Task: estimate the r2SCAN with HSE06 band edges result for silicon(110) with a lanthanum monosilicide overlayer, with Pd segregated at the interface (remark: this method failed its lab check).
Answer: n-type barrier height 0.52 eV and p-type barrier height 0.60 eV

Q: What does r2SCAN meta-GGA give for Au4Sc [I4/m, tetragonal]?
A: The ρλ along the worst axis is 16.9 ×10⁻¹⁶ Ω m².

Task: estimate the r2SCAN+U result for Mg10FeO11 [P-1].
Answer: shear modulus G 126 GPa, tensile modulus 302 GPa, negative ratio of transverse to axial strain 0.20, ρ_calc 3.82 g/cm^3, bulk modulus −V(∂P/∂V) 168 GPa and universal anisotropic index 0.11

Q: What does r2SCAN meta-GGA give for a neutral missing O atom (v(O)) in Ga2Ni3O8Ti [R-3m, rhombohedral] (in the oxygen-rich limit)?
A: The formation enthalpy is 4.2 eV.

Q: What does dielectric-dependent PBE0 give for Al0.8Ti0.2O1.6 in contact with 4H-SiC (remark: a learned potential made the glass)?
A: The calculated energy gap of the insulator is 6.31 eV.

Task: estimate the r2SCAN meta-GGA result for Al4OSi6Sr10 [Immm, orthorhombic].
Answer: d_NN(Sr–O) 2.41 Å, d_NN(Al–Si) 2.45 Å, d_NN(Sr–Si) 3.24 Å and d_NN(Sr–Al) 3.31 Å

Task: estimate the r2SCAN+rVV10 result for Co(0001) on Li2SiO3(100) (lithium metasilicate structure).
Answer: interfacial distance 2.37 Å

Q: What does r2SCAN + SOC give for CB electrons in BrInO [Pmmn, orthorhombic]?
A: The S (300 K, doping 1e+18 cm⁻³) is -334 μV K⁻¹, the S (300 K, doping 1e+19 cm⁻³) is -152 μV K⁻¹ and the S (300 K, doping 1e+20 cm⁻³) is -42 μV K⁻¹.

Q: What does r2SCAN meta-GGA give for Bi4Pd4Zr3 [I-42m, tetragonal] (evaluated at temperature T = 600 K)?
A: The median mean free path of heat-carrying phonons is 68 nm, the median heat-carrier speed is 1.9 km/s and the median lifetime of the phonons responsible for heat conduction is 28 ps.

Q: What does r2SCAN meta-GGA give for a (10-17)-oriented surface of Mo2Nb2W3 [R-3m, rhombohedral] (Mo2Nb2W3 termination above Mo2Nb2W3)?
A: The WF is 4.6 eV.

Q: What does r2SCAN meta-GGA give for the (10-10) surface of SmMgIn [P-62m]?
A: The surface energy is 1.2 J/m².

Task: estimate the r2SCAN+rVV10 result for As2Cs2Si [Ibam, orthorhombic].
Answer: calculated energy gap 1.4 eV

Task: estimate the GGA-PBEsol result for a (10-10)-oriented surface of AlIrLu [P-62m, hexagonal] (17.9 Å thick).
Answer: WF 3.4 eV

Task: estimate the r2SCAN meta-GGA result for Ca2LuTaO6 [P21/c].
Answer: Lu 5d orbital occupancy per atom 1.3, centre of gravity of the occupied Lu 5d states with respect to the top of the valence band -2.56 eV, Lu 4f orbital occupancy per atom 14, centre of gravity of the occupied Lu 4f states with respect to the top of the valence band -1.26 eV, Ta 5d orbital occupancy per atom 2.4 and centre of gravity of the occupied Ta 5d states with respect to the top of the valence band -3.45 eV

Task: estimate the r2SCAN meta-GGA result for AlB4Hf [Immm, orthorhombic].
Answer: absorptive part ε_2 of the interband dielectric function averaged from 800 to 2500 nm 16

Q: What does r2SCAN+rVV10 with HSE06 band edges give for a Br atom occupying a Se lattice site (Br(Se)) in olivine-type Ca2Se4Si (4c lattice site at (0.41, 0.25, 0.25) in reduced coordinates)?
A: The emission linewidth at 300 K for hole capture by the 0 charge state is 0.51 eV.

Task: estimate the r2SCAN+rVV10 result for AlMnRbTe3 [Cmcm, orthorhombic].
Answer: net magnetization 0.0 μ_B/atom

Task: estimate the rev-vdW-DF2 result for Ba4S2SeTe [Pmmm, orthorhombic].
Answer: ΔH_mix relative to Ba4Se3Te (Pmmm) and Ba4S3Te (Pmmm) 16.72 meV atom⁻¹

Task: estimate the PET-OMAD-S+D3(BJ) (machine-learned potential) result for Al2Mg2SeTe4 [P-3m1, trigonal] (uniaxial strain ∥ [1-100]: +0.5%).
Answer: lowest q = 0 optical phonon frequency ν_opt (minus sign if imaginary) 30.81 1/cm

Task: estimate the HSE06 + SOC result for p-type conduction in CsCa(N3)3·H2O [P-1, triclinic] (remark: The holes are so heavy that they may hop rather than move in bands, which the calculation assumes).
Answer: largest ratio of power factor to scattering time at 300 K 5.3 ×10¹⁰ W/(m K² s)

Q: What does r2SCAN shifted to the HSE06 gap give for O8P2PbTi [C2/c, monoclinic]?
A: The RI at 589 nm (along b) is 1.91, the refractive index at 589 nm at 55° to the c axis is 1.92 and the n(589 nm) at 29° from the a axis is 1.99.

Task: estimate the r2SCAN+rVV10 result for InSiTe3 [C2/m, monoclinic] (evaluated at temperature T = 300 K).
Answer: lattice thermal conductivity (k_L) 2.3 W/m·K, lattice thermal conductivity κ_l in the absence of isotopic disorder 2.3 W/m·K, lattice thermal conductivity κ_L for 100 nm grains 1.4 W/m·K, thermal diffusivity of the lattice 1.9 mm²/s, volumetric specific heat at constant volume 1.23 MJ/(m³ K) and heat-capacity-weighted relative anharmonic linewidth (% of phonon frequency) 2.2
Measurements on InSiTe3 (P-3) find a thermal conductivity of 0.75 W/(m K) (polycrystal, 95% dense, 295 K, laser flash).

Task: estimate the r2SCAN with HSE06 band edges result for a N atom occupying an O lattice site (N(O)) in O8Sr6Ti [Fm-3m, cubic] (24e (0.2, 0, 0), under optimal growth conditions for forming this defect) (remark: further charges may be stable).
Answer: defect formation energy at the valence band maximum (q = +3) -2.87 eV, defect formation energy at the valence band maximum (q = +2) -1.16 eV, defect formation energy at the valence band maximum (q = 0) 2.01 eV and defect formation energy at the valence band maximum (q = -1) 3.92 eV

Task: estimate the r2SCAN shifted to the HSE06 gap + SOC result for InGeTe3 [P-31m].
Answer: refractive index for 589 nm light polarised normal to the c axis 4.51 and RI at 589 nm (along c) 3.33